DFT results

Crystal, Symmetry, System, lab value, Method, Remark, Calculated band gap Eg [eV]
trigonal GaSF, P3m1, "2D sheet, 2-layer slab", -, HSE06+D3(BJ), -, 1.21
triclinic CuBiW2O8, P1, under biaxial strain of -0.5% in the (001) plane, "unstrained CuBiW2O8 (P1): band gap = 1.8 eV (powder, UV-visible absorption)", DD-r2SCANH, -, 2.47
Zn5S2SeTe2, C2/m, -, -, DFT-PBEsol, -, 0.00
trigonal Sr3Mn2TcO9, P-3m1, -, -, DFT-HSE06, -, 0.00
monoclinic Pd2Cu3, C2/m, -, -, DFT-r2SCAN, -, 0.00
monoclinic Rb2Na2ThTe4, C2/m, -, -, DFT-HSE06, -, 2.09
ZrW2MoC4, C2/m, -, -, WC, -, 0.00
orthorhombic Np2O2Cl4F, Cmmm, -, -, DFT-r2SCAN, -, 0.00
rhombohedral ScAgSe2, R-3m, -, -, WC, -, 0.96
cubic CoPSe, P2_13, -, -, DD-r2SCANH, -, 1.39
triclinic C9H9N3O2, P-1, -, -, DFT-HSE06, -, 2.30
tetragonal Ba2NbS2Se2, I4/mmm, -, -, PBEsol+DMFT, -, 0.00
orthorhombic NaHCl2, Pnnm, +1.5% [010] uniaxial strain, -, GW (G0W0 from PBEsol), -, 8.26
trigonal ordered Sn0.5Si0.375Ge0.125, P3m1, under biaxial strain of +1.5% in the (0001) plane, -, DFT-HSE06, -, 0.57
Ca2NF, Fd-3m, -, -, DFT-HSE06, -, 2.96
monoclinic Sr3BiO5, Pm, -, -, DFT-r2SCAN, -, 1.90
cubic Ca2FeH6, Fm-3m, -, -, DFT-HSE06, -, 3.91
orthorhombic ordered Hf3Te0.5Se1.5, Amm2, under biaxial strain of +1.5% in the (001) plane, -, MVS, -, 0.00
SrPbTi2S6, P21/m, -, -, DFT-HSE06, -, 1.15
rhombohedral ordered Hg0.25Zn0.75Te, R3m, -, -, r2SCAN+rVV10, -, 0.83
VFeB3, Cmcm, -, -, DFT-r2SCAN, -, 0.00
tetragonal Cs2CaH4, I4/mmm, -, -, GW (G0W0 from r2SCAN), -, 5.60
monoclinic FrMnF4·2H2O, C2/c, -, -, DFT-HSE06, -, 4.13
monoclinic AgMnO2, C2/m, under biaxial strain of -2% in the (100) plane, "unstrained AgMnO2 (C2/m): band gap = 1.43 eV (powder, indirect optical transition)", DFT-PBEsol, not the ground state, 0.00